intermetallic LaScGa (Pnma, #62)
functional: DFT-r2SCAN
volume: 26.1 Å³ per atom

intermetallic SrZrAg2Zn2 (P-3m1, #164)
functional: r2SCAN+SOC
volume: 22.0 Å³ per atom

uranium titanium oxide (UTi2O6) (C2/m, #12)
functional: r2SCAN+U
volume: 12.6 Å³ per atom
observed: volume = 12.45 Å³/atom (diffraction)

rubidium zinc tin sulfide (Rb2Zn3Sn2S8) (C2, #5)
functional: DFT-r2SCAN
volume: 24.2 Å³ per atom

intermetallic CaZnAl (P4/nmm, #129)
functional: vdW-DF-cx
volume: 22.2 Å³ per atom

yttrium scandium sulfide (Y3ScS6) (R-3, #148)
functional: DFT-r2SCAN
volume: 24.6 Å³ per atom

thallium bismuth telluride (Tl9BiTe6) (I4/m, #87)
functional: r2SCAN+rVV10
volume: 32.4 Å³ per atom

Pt2AgB (Cmmm)
functional: HSE12s
volume: 14.6 Å³ per atom

zinc hafnium oxide (Zn3Hf2O7) (Cmc21, #36)
functional: DFT-HSE06
volume: 11.4 Å³ per atom

tantalum oxide (Ta2O5) (Pmma, #51)
functional: DFT-r2SCAN
volume: 12.4 Å³ per atom
observed: Ta2O5 (Pmmm): volume = 12.73 Å³/atom (diffraction)

barium manganese titanium oxide (Ba3MnTi2O9) (P-3m1, #164)
functional: r2SCAN+U
volume: 12.5 Å³ per atom

intermetallic WIr2 (C2/m, #12)
functional: DFT-PBEsol
volume: 14.5 Å³ per atom

barium lanthanum oxide (BaLa2O4) (Fd-3m, #227)
functional: r2SCAN+D3(BJ)-ATM
volume: 20.5 Å³ per atom

intermetallic Y4RuNi3 (I4/mmm, #139), I4/mmm order with 50% unlike pairs
functional: DFT-r2SCAN
volume: 19.2 Å³ per atom

NiSO4 (Pnma, #62)
functional: r2SCAN+U
volume: 11.0 Å³ per atom
observed: NiSO4 (Cmcm): volume = 10.68 Å³/atom (diffraction)

Rb2TeCl4Br2 (I4/mmm, #139)
functional: OFR2
volume: 30.4 Å³ per atom

mercury molybdenum oxide (HgMoO4) (C2/c, #15), +2.4% biaxial strain in the (100) plane
functional: DFT-r2SCAN
volume: 14.2 Å³ per atom
observed: unstrained HgMoO4 (C2/c): volume = 13.58 Å³/atom (diffraction)

Ta5Mo4Pt (P4/mmm)
functional: PET-OMAD-S (machine-learned potential)
volume: 16.4 Å³ per atom

intermetallic Nb2V3Mo (R-3m, #166), -1% biaxial strain in the (0001) plane
functional: DFT-HSE06
volume: 15.2 Å³ per atom

CdHf2TeO8 (Cmmm)
functional: DFT-r2SCAN
volume: 12.5 Å³ per atom

WGe2 (I4/mmm), +1.2% biaxial strain in the (001) plane
functional: LAK
volume: 15.6 Å³ per atom

Cd5Pb2S6Se (R3m, #160)
functional: DFT (LDA)
volume: 26.5 Å³ per atom

MgSc2Ta (Cmmm)
functional: DFT-r2SCAN
volume: 21.9 Å³ per atom

Mg2Ge2Sb3P (C2, #5)
functional: DFT-r2SCAN
volume: 28.7 Å³ per atom

titanium vanadium chromium nitride (TiVCr2N4) (Pmmm, #47), at 4 GPa
functional: PET-OMat-S (machine-learned potential)
volume: 8.9 Å³ per atom

Cs2MgGeBr6 (Fm-3m, #225)
functional: r2SCAN+rVV10
volume: 32.1 Å³ per atom

Hf3Pd4Ge2Si2 (Immm, #71)
functional: DFT-r2SCAN
volume: 16.3 Å³ per atom

Pb4SnSe2Te3 (R3m, #160)
functional: PET-OMAD-S (machine-learned potential)
volume: 30.9 Å³ per atom

Ba3(BO3)2 (R-3c, #167)
functional: DFT-r2SCAN
volume: 16.1 Å³ per atom

ZrSe2Cl2 (C2/m, #12)
functional: rev-vdW-DF2
volume: 24.8 Å³ per atom

Ba2HBr2F (P-4m2)
functional: r2SCAN+rVV10
volume: 24.8 Å³ per atom

In4PSb3 (P-4m2)
functional: PET-OMat-S+D3(BJ) (machine-learned potential)
volume: 32.5 Å³ per atom